ZrCoH3 [Cmcm] by r2SCAN meta-GGA => formation energy per atom -0.44 eV per atom
inverse perovskite Sm$_{3}$InN by PET-OMat-S (machine-learned potential) => V/N 24.3 A^3/atom; vs lab value: volume = 23.64 Å³/atom (diffraction)
Hf$_{2}$Pd [#139], +0.5% biaxial strain in the (001) plane by DFT (PBEsol) (remark: without LO-TO splitting) => ω$_{max}$(Γ) 173 1/cm
α-SrSiO3 [C2/c] by r2SCAN0 => theoretical min. direct gap 7.61 eV, D$_{calc}$ 3.69 g/cc, energy relative to competing phases -60 meV per atom; vs lab value: density = 3.65 g/cm³ (monoclinic)